GaTa$_{3}$N$_{6}$ (I4$_{1}$/amd); r²SCAN; calculated E$_{gap}$: 0.46 eV
niobium dioxide fluoride (Cc); HSE; calculated E$_{gap}$: 3.80 eV; vs experiment: NbO2F (alloy, Pm-3m): band gap 3.29 eV (UV-vis diffuse reflectance)
Rb$_{2}$KCrF$_{6}$ (I4/m); r2SCAN+U; calculated E$_{gap}$: 4.07 eV
RbUO$_{3}$I (P2$_{1}$/m); HSE; calculated E$_{gap}$: 2.64 eV
thortveitite-type scandium pyrosilicate, (100)-plane biaxial strain: +3%; HSE; calculated E$_{gap}$: 6.12 eV
MoAsP (Pmc2$_{1}$), SL with (m, n) = (1, 1); HSE; calculated E$_{gap}$: 0.00 eV
orthorhombic calcium titanium trioxide; HSE; calculated E$_{gap}$: 3.92 eV; vs experiment: band gap 3.5 eV (approximate value)
Mg14ZnIn (P4/mmm); r²SCAN; calculated E$_{gap}$: 0.00 eV
Cr$_{3}$PtAu$_{4}$ (P2/m), +2.4% uniaxial deformation along [100]; GGA-PBEsol; calculated E$_{gap}$: 0.00 eV
Ag2Ga2STe3 (C2), at 1.5 GPa; HISS+SOC; calculated E$_{gap}$: 1.77 eV
LiTl2ScCl6 (Fm-3m); HSE; calculated E$_{gap}$: 5.09 eV
BiMnRuO$_{6}$ (P4$_{2}$nm); HSE; calculated E$_{gap}$: 0.14 eV